Simulation summary

Crystal, Symmetry, Case, experimental value, Functional, Remark, Result
tetragonal ScZr2Rh, "P4mm, no. 99", -, -, r2SCAN meta-GGA, -, DOS at EF 0.76 per eV per atom
orthorhombic Ba3AlSb3(001), "Cmce, no. 64", -, -, r2SCAN meta-GGA, -, γ_surf 0.31 J/m^2
monoclinic BaZnWF7, "P2_1/c, no. 14", -, -, r2SCAN+U, -, absolute value of the nuclear quadrupole coupling constant of zinc 11.4 MHz; Zn NQR frequency ν_NQR (highest line) 3.33 MHz; principal component of the electric field gradient at the tungsten site -4.20 ×10²¹ V/m²; EFG asymmetry parameter η at the W site 0.77
Mg6CrS8, Fm-3m, -, -, r2SCAN meta-GGA, -, slope of ln(magnetic moment) vs. ln(volume) 0.66; bulk modulus of elasticity 70.5 GPa
rhombohedral CuZn2Ga6, "R3, no. 146", -, -, r2SCAN meta-GGA, -, L* value 94; CIE 1976 a* coordinate 0.00; b* 0.00; C*ab 1
hexagonal SrCaP2, "P-62m, no. 189", p-type carriers, -, r2SCAN+SOC, "The undoped crystal's own electrons and holes change the coefficient by 10 μV/K or more up to 10¹⁹ per cm³ at 900 K, and the second set's often at heavier doping and lower temperature too. Those values hang on the gap, and on giving electrons and holes the same relaxation time. r2SCAN usually makes a gap too narrow. HSE06 gives these bands a gap of 1.11 eV", S at carrier concentration 1e+18 cm⁻³ and T = 900 K 41 μV K⁻¹; S at carrier concentration 1e+19 cm⁻³ and T = 900 K 398 μV K⁻¹; S at carrier concentration 1e+20 cm⁻³ and T = 900 K 245 μV K⁻¹; S at carrier concentration 1e+21 cm⁻³ and T = 900 K 87 μV K⁻¹
alpha-Hg3S2Cl2, -, -, "density 6.827 g/cm³ (corderoite, from X-ray cell)", r2SCAN+rVV10, -, energy above the hull (EAH) 0.0 meV/atom; cohesive energy 2.13 eV/atom; calculated density 6.85 g cm⁻³; E_form (SOC) -0.562 eV/atom
monoclinic MgCdTe2, "Cm, no. 8", -, -, GW (G₀W₀@r2SCAN), -, theoretical band gap Eg 2.84 eV
monoclinic LiNb13O33, "C2/m, no. 12", -, -, r2SCAN meta-GGA, -, hole eff. mass (b direction) 2.5 m_e
monoclinic NiCo5Se12, "C2/m, no. 12", -, -, r2SCAN+rVV10, -, net magnetic moment μ 0.00 μ_B/atom
C40 VSi2, -, -, -, optB86b-vdW, -, spin contribution to the V magnetic moment 0.00 μ_B
rhombohedral MgMnO3, "R-3, no. 148", -, -, r2SCAN+U, -, energy above the hull (EAH) 0.0 meV/atom; calculated density 4.37 g cm⁻³
rhombohedral MgAu6Zn8, "R-3, no. 148", -, -, r2SCAN meta-GGA, -, average Bader charge of Mg 1.61 e; average Bader charge of Au -0.95 e; average Bader charge of Zn 0.51 e
cubic Ba4Bi3ScO12, "Im-3m, no. 229", -, -, r2SCAN meta-GGA, -, absolute value of the nuclear quadrupole coupling constant of bismuth 136 MHz; Bi NQR frequency ν_NQR (highest line) 22.6 MHz; principal component of the electric field gradient at the scandium site 0.00 ×10²¹ V/m²
K2CrSnBr6, P21/c, -, -, r2SCAN+U+rVV10, -, K 3p orbital occupancy per atom 6.0; K 3p-band center vs. VBM (occupied states) -13.89 eV; Cr 3d orbital occupancy per atom 4.6; Cr 3d-band center vs. VBM (occupied states) -2.52 eV; Sn 5s orbital occupancy per atom 1.9; Sn 5s-band center vs. VBM (occupied states) -6.16 eV
rhombohedral Na7BiO6, "R3, no. 146", -, -, MACE-MPA-0 (machine-learned potential), -, lowest q = 0 optical phonon frequency ν_opt (minus sign if imaginary) 81.83 cm-1
tetragonal Pa2CrCo3P4, "P-4m2, no. 115", -, -, r2SCAN meta-GGA, -, theoretical band gap Eg 0.00 eV
tetragonal Rb2PdBr4, "P4/mmm, no. 123", -, -, HSE06 hybrid DFT, -, theoretical Eg^dir 2.67 eV; theoretical band-gap energy (incl. SOC) 2.56 eV; theoretical minimum direct band gap with spin-orbit coupling 2.56 eV
tetragonal scheelite BiVO4, -, -, BiVO4 (Pbcn): volume 13.51 Å³/atom (diffraction), vdW-DF2, -, V/N 14.1 Å3/atom
monoclinic IrZnSn4, "C2/m, no. 12", 119Sn nuclear gamma resonance (NGR) spectrum, -, r2SCAN meta-GGA, -, site-averaged isomer shift δIS (CaSnO3 or SnO2 reference) 2.33 mm/s
tetragonal SrZn2GaAl, "I4mm, no. 107", -, -, r2SCAN meta-GGA, -, Re(ε) at 633 nm 5.6; imaginary relative permittivity (2nk) at 633 nm 17
4H-ZnS, P63mc, -, band gap 3.85 eV (4H), HSE06 hybrid DFT, -, theoretical band gap Eg 3.41 eV
SrCuAs(0001)/Ag3PS4(010) junction, -, -, -, r2SCAN+rVV10 with HSE06 band edges, -, valence band offset Ev(film) − Ev(substrate) 2.18 eV; conduction band offset Ec(film) − Ec(substrate) 0.41 eV
Cs2GeCl6, Fm-3m, holes, -, r2SCAN+SOC, -, S at carrier concentration 1e+18 cm⁻³ and T = 600 K 804 μV K⁻¹; S at carrier concentration 1e+19 cm⁻³ and T = 600 K 605 μV K⁻¹; S at carrier concentration 1e+20 cm⁻³ and T = 600 K 407 μV K⁻¹; S at carrier concentration 1e+21 cm⁻³ and T = 600 K 209 μV K⁻¹
triclinic Zn3InSi, "P-1, no. 2", -, -, r2SCAN meta-GGA, -, V/N 18.8 Å3/atom
hexagonal SrHfSi3O9, "P-6c2, no. 188", Si_Hf defect, -, r2SCAN with HSE06 band edges, -, number of unpaired electrons (q = +1) 1; number of unpaired electrons (q = 0) 0.00
trigonal BaCa8Pd, "P-31m, no. 162", -, -, r2SCAN meta-GGA, -, net magnetic moment μ 0.12 μ_B/atom
orthorhombic Mn5Co6Si, "Immm, no. 71", -, -, r2SCAN meta-GGA, -, shear modulus 128 GPa; Young's modulus of elasticity 321 GPa; negative ratio of transverse to axial strain 0.25; calculated density 8.06 g cm⁻³; bulk modulus of elasticity 215 GPa; elastic anisotropy index Aᵁ 0.49
tetragonal Pb2MnNSb, "P4/mmm, no. 123", -, -, HSE06 hybrid DFT, not the ground state, mean density of states in a window of roughly ±0.2 eV centred on EF 0.284 states/eV per atom; spin polarization P close to the Fermi level -5.98 %; max. atomic spin moment ms 4.278 μ_B
tetragonal CaY2GaN, "P4/mmm, no. 123", -, -, r2SCAN meta-GGA, -, "ε″ (interband, 3 eV) 12; ε″ (interband, 5 eV) 7.0"
monoclinic Y4BBr6, "C2/c, no. 15", -, -, r2SCAN+rVV10, -, "intraband plasma frequency 1.26 eV; root mean square (RMS) electron velocity on the Fermi surface 2.41 ×10⁵ m/s; resistivity–mean free path product (ρλ) 79.9 ×10⁻¹⁶ Ω m²; ωp,min 0.57 eV; largest intraband plasma frequency 1.92 eV; product of resistivity and electron mean free path along the most favourable axis 37.1 ×10⁻¹⁶ Ω m²"
P63/mmc Ti(0001) on I4/mmm Ba4As2O(001), -, -, -, r2SCAN+rVV10, this method failed a lab check: work of separation, work of separation 1.51 J/m^2